Calculated properties

With hybrid DFT (HSE06), we obtain for Ba6HfO8 (space group Fm-3m, cubic) a theoretical minimum direct band gap of 3.81 eV, a theoretical E_gap with SO coupling of 3.74 eV and a theoretical lowest direct energy gap with spin–orbit effects of 3.74 eV.
With hybrid DFT (HSE06), we obtain for Cu2PuBr8 (space group C2/m, monoclinic) a theoretical minimum direct band gap of 1.35 eV.
With hybrid DFT (HSE06), we obtain for KFeMo2O8 (space group C2/c) a theoretical minimum direct band gap of 3.91 eV.
With hybrid DFT (HSE06), we obtain for TiV5(PO4)6 (space group P1, triclinic) a theoretical minimum direct band gap of 0.60 eV.
Calculations on Mo2Si4O7(PO4)4 (space group P-1) with hybrid DFT (HSE06) yield a theoretical minimum direct band gap of 3.43 eV.
Calculations on CsCuFe2Se4 (space group Ccc2, orthorhombic) with hybrid DFT (HSE06) yield a theoretical minimum direct band gap of 2.08 eV and a theoretical E_gap with SO coupling of 1.96 eV.
Calculations on Ba8Bi4H2O (space group I4/mmm, tetragonal) with hybrid DFT (HSE06) yield a theoretical minimum direct band gap of 1.07 eV, a volumetric mass density of 6.13 g/cm3 and an E_hull (compound itself excluded from the hull) of 6 meV per atom.
With r²SCANh, we obtain for CuTa3O8 (space group C2/c) a theoretical minimum direct band gap of 1.85 eV, a theoretical E_gap with SO coupling of 1.70 eV, a volumetric mass density of 8.73 g/cm3 and an E_hull (compound itself excluded from the hull) of 35 meV per atom.
Calculations on Sm2Mn3Sb4S12 (space group C2/m) with optB88-vdW (remark: 4f levels left out) yield a theoretical minimum direct band gap of 0.97 eV. In experiments on it, the optical gap is 1.5 eV.
With hybrid DFT (HSE06), we obtain for GaSiO3 (space group I4_1/a, tetragonal) a theoretical minimum direct band gap of 4.46 eV.
Calculations on Rb2GaAlTe4 (space group Fddd, orthorhombic) with r²SCAN+rVV10 yield a theoretical minimum direct band gap of 1.74 eV and a theoretical E_gap with SO coupling of 1.51 eV.
Calculations on BaPtCm2O5 (space group P4/mbm, tetragonal) with DFT (r2SCAN) yield a theoretical minimum direct band gap of 2.89 eV.
Calculations on C12H18Co3N4O18 (space group P-1, triclinic) with hybrid DFT (HSE06) yield a theoretical minimum direct band gap of 3.09 eV.
With hybrid DFT (HSE06), we obtain for Ba2Ge (space group Fm-3m, cubic) a theoretical minimum direct band gap of 0.35 eV, a theoretical E_gap with SO coupling of 0.33 eV and a theoretical lowest direct energy gap with spin–orbit effects of 0.33 eV.
Calculations on La2Ag2O2TeS (space group P4mm, tetragonal) with hybrid DFT (HSE06) yield a theoretical minimum direct band gap of 1.97 eV, a theoretical E_gap with SO coupling of 1.76 eV and a theoretical lowest direct energy gap with spin–orbit effects of 1.76 eV.
Calculations on Bi2AlCrO6 (space group R3, rhombohedral) with hybrid DFT (HSE06) yield a theoretical minimum direct band gap of 3.72 eV and a theoretical E_gap with SO coupling of 3.29 eV.
Calculations on Au2SbSe3 (space group C2/m, monoclinic) with r²SCAN+rVV10 yield a theoretical minimum direct band gap of 0.93 eV.
Calculations on CsInNbCl6 (space group C2/c, monoclinic) with hybrid DFT (HSE06) yield a theoretical minimum direct band gap of 1.58 eV.
Calculations on MgHfO3 (space group I4/mcm, tetragonal) with hybrid DFT (HSE06) yield a theoretical minimum direct band gap of 3.55 eV, a theoretical E_gap with SO coupling of 3.51 eV, a volumetric mass density of 6.81 g/cm3 and an E_hull (compound itself excluded from the hull) of 399 meV per atom.
Calculations on NiSnF6 (space group C2/m) with hybrid DFT (HSE06) yield a theoretical minimum direct band gap of 5.40 eV and a theoretical E_gap with SO coupling of 5.35 eV.
With hybrid DFT (HSE06), we obtain for EuNpO4 (space group R-3m, rhombohedral) a theoretical minimum direct band gap of 2.24 eV.
Calculations on ZnCoS2 (space group P-4m2, tetragonal) with hybrid DFT (HSE06) yield a theoretical minimum direct band gap of 3.14 eV.
With hybrid DFT (HSE06), we obtain for LiScNpS4 (space group Imma, orthorhombic) a theoretical minimum direct band gap of 2.69 eV.
Calculations on CeAl(BO3)2 (space group R-3, rhombohedral) with hybrid DFT (HSE06) yield a theoretical minimum direct band gap of 4.57 eV.
With hybrid DFT (HSE06), we obtain for Ra5Bi2O2 (space group P4/mmm) a theoretical minimum direct band gap of 0.74 eV.
With hybrid DFT (HSE06), we obtain for Tl3WI2Cl6 (space group P-1, triclinic) a theoretical minimum direct band gap of 0.44 eV.
Calculations on rhombohedral BiFeO3 (space group R3c, rhombohedral) with r²SCAN+U yield a theoretical minimum direct band gap of 2.70 eV and a theoretical E_gap with SO coupling of 2.50 eV.
Calculations on CaMnIn4O8 (space group R3m, rhombohedral) with hybrid DFT (HSE06) yield a theoretical minimum direct band gap of 0.60 eV.
Calculations on KFeAs2O7 (space group P-1, triclinic) with hybrid DFT (HSE06) yield a theoretical minimum direct band gap of 4.18 eV.
Calculations on Ba2CaAl2As4 (space group C2/m, monoclinic) with hybrid DFT (HSE06) yield a theoretical minimum direct band gap of 0.89 eV and a theoretical E_gap with SO coupling of 0.84 eV.
With hybrid DFT (HSE06), we obtain for monazite-type PrVO4 (remark: 4f levels left out) a theoretical minimum direct band gap of 5.18 eV. As measured, PrVO4 (I41/amd) has a band gap of 3.06 eV (optical absorption).
With hybrid DFT (HSE06), we obtain for Tl3MnBr6 (space group P-1, triclinic) a theoretical minimum direct band gap of 0.49 eV and a theoretical E_gap with SO coupling of 0.50 eV.